Simulation summary

## Ba₃Co(CN)₃ (P6₃/m, #176)
hybrid DFT (HSE06) results
calculated minimum direct energy gap: 1.75 eV

## ThPtC₆ (P6/mmm, #191)
r²SCAN+rVV10 results
density ρ: 8.60 g/cc
cohesion energy: 7.55 eV atom⁻¹
density of states at the Fermi level: 0.499 per eV per atom

## TaP (P6̄m2, #187)
PET-OMAD-S (machine-learned potential) results
Hill shear modulus: 113.0 GPa
Young's modulus (Voigt–Reuss–Hill average): 284.8 GPa
elastic stiffness c11: 268.8 GPa
elastic stiffness c12: 118.4 GPa
elastic stiffness c13: 166.6 GPa
elastic stiffness c33: 405.8 GPa

## FeCr(BO₃)₂ (R3̄, #148)
DFT (PBE) results
maximum magnetic moment on an individual atom: 3.77 μB
magnetisation μ_0M: 0.26 T
lowest energy among non-FM spin configurations, referenced to FM: -278 meV per magnetic atom

## Heusler LiNi₂Ge
DFT (r2SCAN) results
solar absorptance of a flat surface: 38 %
negative of the ratio of the real to the imaginary part of the permittivity at 633 nm: 0.30
R(633 nm): 52 %
T_vis (daylight, 10 nm thick film): 37 %
633 nm reflectivity contrast between light polarizations: 0 points
mean imaginary relative permittivity ε″ due to interband transitions in the 800–2500 nm range: 10.6

## Fr₃BiBr₆ (P4₂/m, #84)
r²SCAN+rVV10 results
calculated bandgap: 3.8 eV

## Ta6Ni16Si7 (Fm-3m)
PBEsol, Reuss's bound at 300 K results
PBEsol Reuss bulk modulus K_R at room temperature: 237.6 GPa

## Cs₂CaNiBr₆ (P6̄m2, #187)
DFT (r2SCAN) results
density ρ: 4.06 g/cc
energy relative to the most stable decomposition products: 17 meV per atom
cohesion energy: 3.36 eV atom⁻¹

## Nd₂Hf₂O₇ pyrochlore
DFT (r2SCAN) results
B_0: 181 GPa

## Mn₂Nb₂O₉ (C2/m, #12)
a Pourbaix diagram (r²SCAN+U, with tabulated energies of ions and oxides) results
maximum fraction of atoms other than O and H dissolved or released as gas at pH 0 between 1.23 and 1.8 V: 50 %
highest energy above the Pourbaix hull at pH 0 for potentials from 1.23 to 1.8 V: 0.16 eV atom⁻¹

## B₄AsN₃ (P4̄3m, #215)
revPBE results
mixing enthalpy with respect to F4̄3m BN and F4̄3m BAs: 679.9 meV per atom

## rock-salt CaO (Fm-3m), +2.4% biaxial strain in the (001) plane
rigid-ion Morse (force field) results
mean atomic volume: 14 Å3/atom
expt.: unstrained CaO (Fm-3m): volume 13.95 Å³/atom (298 K, diffraction)

## CaMnZnGe₂ (I4̄m2, #119)
DFT (r2SCAN) results
mean atomic volume: 19 Å3/atom

## HfMnAs₂ (P3m1, #156)
DFT (r2SCAN) results
net magnetization: 0.0 μ_B/atom

## ordered Sn₀.₅Ge₀.₅S₀.₅Se₀.₅ (R3m, #160), +3% biaxial strain in the (0001) plane
RPBE results
mean atomic volume: 27 Å3/atom

## SrAl₂H₂ (P3̄m1, #164)
DFT (PBEsol) results
mean atomic volume: 16 Å3/atom
expt.: volume 16.75 Å³/atom (diffraction)

## La₆Pd₇Bi₆ (C222, #21)
DFT (r2SCAN) results
net magnetization: 0.0 μ_B/atom

## TiAlRu₂ (P4/mmm, #123)
DFT (r2SCAN) results
density ρ: 8.303 g/cc
average nearest-neighbor distance: 2.615 Å
lattice parameter a: 3.033 Å
unit-cell edge length c: 6.021 Å
average Al-site bond length (8 nearest neighbors): 2.610 Å

## Cs₃Cu₄Se₄ (Pm, #6)
r²SCAN+rVV10 results
formation energy: -0.7 eV atom⁻¹

## 1212-type TlSr₂YCu₂O₇
DFT (r2SCAN) results
formation energy: -2.1 eV atom⁻¹

## GeSiO4 (Pmn21), (100) surface, 4.2 Å film
DFT (PBEsol) results
surface electron affinity: 6.9 eV

## SiC (Imm2)
PET-MAD-S 1.6 (machine-learned potential) results
formation energy: 0.2 eV atom⁻¹
expt.: SiC (cubic, F-43m): formation enthalpy -65 kJ/mol

## ordered Hg₀.₅Cd₀.₅Te (I4̄2d, #122)
r²SCAN+rVV10 results
modulus of rigidity: 13 GPa
E: 37 GPa

## Cd3(SeO3)2(SeO4) (P21)
DFT (r2SCAN) results
density ρ: 5.30 g/cc
energy relative to the most stable decomposition products: -3 meV per atom
cohesion energy: 3.53 eV atom⁻¹